Simulation summary

BaTaVO6 [P3], electrons
functional: r2SCAN+SOC
remark: The electrons are so heavy that they may hop rather than move in bands, which the calculation assumes
max. power factor/τ (T = 300 K): 8.4 ×10¹⁰ W/(m K² s)
max. power factor/τ (T = 600 K): 7.5 ×10¹⁰ W/(m K² s)
max. power factor/τ (T = 900 K): 6.5 ×10¹⁰ W/(m K² s)

LaIr2AlB [Cmcm]
functional: r²SCAN
shortest Ir–B bond length: 1.93 Å
shortest Ir–Al bond length: 2.58 Å
shortest La–B bond length: 2.85 Å

Cu2HgSnTe3Se [Cm, no. 8], negative charge carriers (e⁻)
functional: HSE06+SOC
Seebeck coefficient at 600 K and a carrier concentration of 1e+18 cm⁻³: -149 uV/K
Seebeck coefficient at 600 K and a carrier concentration of 1e+19 cm⁻³: -178 uV/K
Seebeck coefficient at 600 K and a carrier concentration of 1e+20 cm⁻³: -78 uV/K

Ho-Rh compound Ho5Rh3 [P6_3/mcm, no. 193]
functional: r²SCAN
absorptive part of the interband relative permittivity at 0.5 eV: 61
absorptive part of the interband relative permittivity at 0.75 eV: 43
absorptive part of the interband relative permittivity at 1 eV: 50
absorptive part of the interband relative permittivity at 1.25 eV: 34
absorptive part of the interband relative permittivity at 1.5 eV: 27
absorptive part of the interband relative permittivity at 2 eV: 19

LiCl·H2O [Cmcm, no. 63], chlorine-on-oxygen antisite defect
functional: r2SCAN with HSE06 band edges
transition level ε(+1/-1) measured from the VBM: 3.35 eV
transition level ε(+1/-1) measured down from the CBM: 3.59 eV

NaYTiO4 [Pbcm], (211) surface, ending in O (out of Na2O) over 2 Na (out of Na2O) and 2 O
functional: r²SCAN
surface energy γ: 1.13 J/m^2

Y-Sc-In-Al compound YScInAl [P4mm, no. 99]
functional: MS-B86bl
DOS near E_F (about ±0.2 eV): 0.494 states/eV per atom
average band velocity magnitude at E_F: 3.757 10⁵ m/s

Cs2UO2Cl4 [C2/m, no. 12], at 300 K
functional: r2SCAN+rVV10
lattice contribution to the thermal conductivity along a within one grain of size 100 nm: 0.45 W/m·K

MnFe2Se4 (manganese iron selenide) [C2/m, no. 12]
functional: r²SCAN
free-carrier plasma frequency: 0.48 eV
Fermi velocity v_F (rms): 1.60 ×10⁵ m/s
ρ_0λ product: 390 ×10⁻¹⁶ Ω m²
minimum plasma energy ħω_p: 0.09 eV
largest principal plasma frequency: 0.71 eV
ρ × λ (best axis): 202 ×10⁻¹⁶ Ω m²

Hf-Co-Zn compound Hf2Co2Zn [Immm, no. 71], (001) slab
functional: r²SCAN
surface energy γ: 2.24 J/m^2

Th-V-Al compound ThV2Al20 [Fd-3m, no. 227]
functional: r²SCAN
absorption cross section per particle volume (C_abs/V) for a small sphere immersed in water, 400 to 700 nm: 11 μm²/μm³
absorption cross section per particle volume (C_abs/V) for a small sphere immersed in water, 700 to 1350 nm: 2.2 μm²/μm³

CaLaCu3 [Cmcm]
functional: r²SCAN
optical reflectivity R at 450 nm: 47 %
optical reflectivity R at 550 nm: 60 %
optical reflectivity R at 633 nm: 71 %
optical reflectivity R at 650 nm: 72 %

Na4NiTeO6 [P-1]
functional: r2SCAN+U
average on-site IFC (Na): 76 N/m
average on-site IFC (Ni): 189 N/m
average on-site IFC (Te): 721 N/m
average on-site IFC (O): 201 N/m

CdBr2Cl3 [P-1, no. 2]
functional: r2SCAN+rVV10
ρ_calc: 3.81 g/cm3
energy relative to competing phases: 57 meV per atom
cohesive energy E_c: 2.08 eV per atom

MgSiO3 post-perovskite, +2.25% shear strain between [010] and [100]
functional: r²SCAN
remark: without LO-TO splitting
highest-frequency Γ mode without LO–TO splitting: 829 cm^-1
lab value: unstrained MgSiO3 (R-3): highest zone-centre phonon 802 cm⁻¹ (powder, 293 K, Raman spectroscopy)

SrSn3S4 (strontium tin sulfide) [R3m, no. 160], gap: HSE06, wavelength: 589, thickness: 500
functional: an independent-particle absorption spectrum (r2SCAN, shifted to HSE06's gap)
computed absorption onset offset E_onset − E_g: 0.19 eV
refractive index n (λ = 589 nm): 3.76
birefringence (λ = 589 nm): 0.194